PrAlO3 (R-3c, hexagonal axes, 30 atoms per cell) | experimental | conventional cell volume 319.6 Å³, or 10.65 Å³ per atom
GdInAu2 (Heusler type, Fm-3m, Z = 4, 298 K, cubic cell doubled relative to CsCl cell) | experimental | conventional cell volume 334.3 Å³, or 20.89 Å³ per atom
Mn4N (perovskite, Pm-3m, 5 atoms per cell, 293 K) | experimental | conventional cell volume 58.01 Å³, or 11.60 Å³ per atom
EuZrSe3 (Pnma, Z = 4, diffraction) | experimental | conventional cell volume 499.9 Å³, or 24.99 Å³ per atom
Hf2Rh (Fd-3m, 96 atoms per cell, experimental value quoted from Ivanovic et al.) | experimental | conventional cell volume 1869 Å³, or 19.46 Å³ per atom
C5H4O4N6 (Pca21, 76 atoms per cell, 173 K, diffraction) | experimental | conventional cell volume 850.3 Å³, or 11.19 Å³ per atom
SrV10O15 (Cmce, Z = 4, diffraction) | experimental | conventional cell volume 1070 Å³, or 10.29 Å³ per atom
V3Ga (A15, Pm-3n, Z = 2) | experimental | conventional cell volume 112 Å³, or 14.00 Å³ per atom